composition & method & volume of the unit cell [Å³] \\
\hline
PuOs2 (MgZn2 type, P63/mmc, 12 atoms per cell) & experiment & 214.2 \\
TiCl3 (R-3, hexagonal axes, Z = 6, diffraction) & experiment & 577 \\
CaSO4 (P6222, 18 atoms per cell, diffraction) & experiment & 265.1 \\
SiC (hexagonal, P63mc, 12 atoms per cell) & experiment & 123.6 \\
Ca4PrB3O10 (Cm, Z = 2, 296 K, diffraction) & experiment & 470 \\
KPrO2 (R-3m, hexagonal axes, Z = 3) & experiment & 214 \\
Ag5Cd8 (gamma-brass type (D8_2), I-43m, 52 atoms per cell) & experiment & 994.9 \\
Cs2Sb4O11 (C2/m, Z = 4, diffraction) & experiment & 1088 \\
BaCoO3 (P63/mmc, Z = 2, powder X-ray diffraction) & experiment & 131.3 \\
LuCd3 (Cmcm, Z = 4, diffraction) & experiment & 358.3 \\
Zr3Sb (I-4, Z = 8, polycrystal, powder X-ray diffraction) & experiment & 730.2 \\
EuCo2As2 (ThCr2Si2-type tetragonal, I4/mmm, 10 atoms per cell, 300 K, diffraction) & experiment & 175.1 \\